Simulation summary

Mg2 O6 Ta1 V1 in #146 (for T = 300 K) was studied in r2SCAN+U, where its lattice thermal conductivity equals 6.8 W/(m K), its isotopically pure lattice thermal conductivity equals 6.8 W/(m K), its lattice thermal conductivity in 100 nm grains equals 4.1 W/(m K), its lattice thermal diffusivity equals 2.3 mm²/s, its isochoric heat capacity equals 2.95 MJ/(m³ K) and its heat capacity weighted anharmonic linewidth percent of frequency equals 2.1.
Fe1 La4 O1 S6 in #8 (for T = 600 K) was studied in r²SCAN, where its lattice thermal conductivity equals 0.52 W/(m K), its isotopically pure lattice thermal conductivity equals 0.52 W/(m K), its lattice thermal conductivity in 100 nm grains equals 0.50 W/(m K), its lattice thermal diffusivity equals 0.29 mm²/s, its isochoric heat capacity equals 1.78 MJ/(m³ K) and its heat capacity weighted anharmonic linewidth percent of frequency equals 7.2.
Within r2SCAN+rVV10, SnS (tin monosulfide) in #2 (for T = 300 K) is found to have a lattice thermal conductivity of 1.2 W/(m K), an isotopically pure lattice thermal conductivity of 1.3 W/(m K), a lattice thermal conductivity in 100 nm grains of 1.1 W/(m K), a lattice thermal diffusivity of 0.79 mm²/s, an isochoric heat capacity of 1.59 MJ/(m³ K) and a heat capacity weighted anharmonic linewidth percent of frequency of 6.0. Experiment gives SnS (Pnma) a thermal conductivity of 2.42 W/(m K) (single crystal, 300 K, light flash and DSC).
Within r2SCAN+U, Cr1 O6 Tb1 Te1 in #163 (for T = 300 K) is found to have a lattice thermal conductivity of 11 W/(m K), an isotopically pure lattice thermal conductivity of 11 W/(m K), a lattice thermal conductivity in 100 nm grains of 7.0 W/(m K), a lattice thermal diffusivity of 4.5 mm²/s, an isochoric heat capacity of 2.45 MJ/(m³ K) and a heat capacity weighted anharmonic linewidth percent of frequency of 0.79.
Ca3 Ga1 P3 in #64 (for T = 300 K) was studied in r²SCAN, where its lattice thermal conductivity (a) equals 2.6 W/(m K), its lattice thermal conductivity (b) equals 2.7 W/(m K) and its lattice thermal conductivity (c) equals 3.2 W/(m K).
Ba3 Fe2 O9 Te1 in #186 (for T = 600 K) was studied in r2SCAN+U, where its lattice thermal conductivity equals 1.5 W/(m K), its isotopically pure lattice thermal conductivity equals 1.6 W/(m K), its lattice thermal conductivity in 100 nm grains equals 1.4 W/(m K), its lattice thermal diffusivity equals 0.55 mm²/s, its isochoric heat capacity equals 2.84 MJ/(m³ K) and its heat capacity weighted anharmonic linewidth percent of frequency equals 5.4.
Mg1 Mn1 O6 Te1 in #163 (for T = 300 K) was studied in r2SCAN+U, where its lattice thermal conductivity equals 14 W/(m K), its isotopically pure lattice thermal conductivity equals 14 W/(m K), its lattice thermal conductivity in 100 nm grains equals 8.1 W/(m K), its lattice thermal diffusivity equals 5.0 mm²/s, its isochoric heat capacity equals 2.70 MJ/(m³ K) and its heat capacity weighted anharmonic linewidth percent of frequency equals 0.97.
Ga1 Nb1 Ni1 in #216 (for T = 600 K) was studied in r²SCAN, where its lattice thermal conductivity equals 14 W/(m K), its isotopically pure lattice thermal conductivity equals 14 W/(m K), its lattice thermal conductivity in 100 nm grains equals 9.8 W/(m K), its lattice thermal diffusivity equals 5.3 mm²/s, its isochoric heat capacity equals 2.61 MJ/(m³ K) and its heat capacity weighted anharmonic linewidth percent of frequency equals 1.1.
N3 Ta1 Zn2 in #36 (for T = 300 K) was studied in r²SCAN, where its lattice thermal conductivity equals 23 W/(m K), its isotopically pure lattice thermal conductivity equals 24 W/(m K), its lattice thermal conductivity in 100 nm grains equals 11 W/(m K), its lattice thermal diffusivity equals 9.1 mm²/s, its isochoric heat capacity equals 2.50 MJ/(m³ K) and its heat capacity weighted anharmonic linewidth percent of frequency equals 0.82.
monoclinic zinc metasilicate pyroxene (for T = 300 K) was studied in r²SCAN, where its lattice thermal conductivity equals 3.2 W/(m K), its isotopically pure lattice thermal conductivity equals 3.2 W/(m K), its lattice thermal conductivity in 100 nm grains equals 2.8 W/(m K), its lattice thermal diffusivity equals 1.3 mm²/s, its isochoric heat capacity equals 2.52 MJ/(m³ K) and its heat capacity weighted anharmonic linewidth percent of frequency equals 3.0.
O4 Pr4 Se3 in #38 (for T = 300 K) was studied in r²SCAN, where its lattice thermal conductivity (a) equals 5.3 W/(m K), its lattice thermal conductivity (b) equals 6.8 W/(m K) and its lattice thermal conductivity (c) equals 2.9 W/(m K).
Within r²SCAN, Mg2 Mo1 N4 Sr1 in #31 (for T = 300 K) is found to have a lattice thermal conductivity (a) of 12 W/(m K), a lattice thermal conductivity (b) of 5.9 W/(m K) and a lattice thermal conductivity (c) of 8.1 W/(m K).
Within r²SCAN, CuInCr4Se8 in F-43m (at 300 K) is found to have a lattice thermal conductivity of 7.3 W/(m K), an isotopically pure lattice thermal conductivity of 7.4 W/(m K), a lattice thermal conductivity in 100 nm grains of 3.7 W/(m K), a lattice thermal diffusivity of 4.0 mm²/s, an isochoric heat capacity of 1.81 MJ/(m³ K) and a heat capacity weighted anharmonic linewidth percent of frequency of 0.92.
Within r2SCAN+U, Mg4VO5 in I4/m (at 300 K) is found to have a lattice thermal conductivity of 33 W/(m K), an isotopically pure lattice thermal conductivity of 35 W/(m K), a lattice thermal conductivity in 100 nm grains of 18 W/(m K), a lattice thermal diffusivity of 10 mm²/s, an isochoric heat capacity of 3.27 MJ/(m³ K) and a heat capacity weighted anharmonic linewidth percent of frequency of 0.67.
Ca5Ir3O12 in P-62m (at 300 K) was studied in r²SCAN (remark: metallic, and in good metals electrons carry most of the heat; the lattice part leaves out scattering by electrons, so may be too high), where its lattice thermal conductivity (a) equals 5.2 W/(m K), its lattice thermal conductivity (b) equals 5.2 W/(m K) and its lattice thermal conductivity (c) equals 24 W/(m K).
Cr2S3 in P21/m (at 300 K) was studied in r²SCAN, where its lattice thermal conductivity equals 13 W/(m K), its isotopically pure lattice thermal conductivity equals 13 W/(m K), its lattice thermal conductivity in 100 nm grains equals 7.4 W/(m K), its lattice thermal diffusivity equals 6.1 mm²/s, its isochoric heat capacity equals 2.07 MJ/(m³ K) and its heat capacity weighted anharmonic linewidth percent of frequency equals 0.70. Experiment gives Cr2S3 (phase not stated) a thermal conductivity of 2.43 W/(m K).
Within r²SCAN, Cu1 Hf1 Se3 Tl1 in #63 (for T = 300 K) is found to have a lattice thermal conductivity (a) of 1.4 W/(m K), a lattice thermal conductivity (b) of 0.34 W/(m K) and a lattice thermal conductivity (c) of 1.0 W/(m K).
Ba1 O5 Tb2 Zn1 in #62 (for T = 600 K) was studied in r²SCAN, where its lattice thermal conductivity (a) equals 1.9 W/(m K), its lattice thermal conductivity (b) equals 2.4 W/(m K) and its lattice thermal conductivity (c) equals 1.9 W/(m K).
Within r²SCAN, Ba1 Nb8 O14 in #55 (for T = 600 K) is found to have a lattice thermal conductivity of 3.3 W/(m K), an isotopically pure lattice thermal conductivity of 3.3 W/(m K), a lattice thermal conductivity in 100 nm grains of 2.5 W/(m K), a lattice thermal diffusivity of 1.1 mm²/s, an isochoric heat capacity of 3.10 MJ/(m³ K) and a heat capacity weighted anharmonic linewidth percent of frequency of 3.0.
Within r2SCAN+rVV10, Ag1 In5 S4 Se4 in #111 (for T = 300 K) is found to have a lattice thermal conductivity of 1.8 W/(m K), an isotopically pure lattice thermal conductivity of 1.8 W/(m K), a lattice thermal conductivity in 100 nm grains of 1.2 W/(m K), a lattice thermal diffusivity of 1.2 mm²/s, an isochoric heat capacity of 1.45 MJ/(m³ K) and a heat capacity weighted anharmonic linewidth percent of frequency of 2.1.
Within r²SCAN, Sr3In(BO3)3 in R-3 (at 600 K) is found to have a lattice thermal conductivity (a) of 1.1 W/(m K), a lattice thermal conductivity (b) of 1.1 W/(m K) and a lattice thermal conductivity (c) of 1.4 W/(m K).
Within r²SCAN, LuScO3 in P63cm (at 300 K) is found to have a lattice thermal conductivity (a) of 9.7 W/(m K), a lattice thermal conductivity (b) of 9.7 W/(m K) and a lattice thermal conductivity (c) of 8.7 W/(m K). In experiments on LuScO3 (cubic sesquioxide, Ia-3), the thermal conductivity is 3.9 W/(m K) (single crystal, undoped).
Within r2SCAN+U, La2CrSbO7 in Imma (at 600 K) is found to have a lattice thermal conductivity (a) of 2.0 W/(m K), a lattice thermal conductivity (b) of 2.5 W/(m K) and a lattice thermal conductivity (c) of 2.3 W/(m K).
Ag2 Al1 Au1 F6 in #12 (for T = 300 K) was studied in r²SCAN, where its lattice thermal conductivity equals 1.6 W/(m K), its isotopically pure lattice thermal conductivity equals 1.6 W/(m K), its lattice thermal conductivity in 100 nm grains equals 1.4 W/(m K), its lattice thermal diffusivity equals 0.59 mm²/s, its isochoric heat capacity equals 2.61 MJ/(m³ K) and its heat capacity weighted anharmonic linewidth percent of frequency equals 6.2.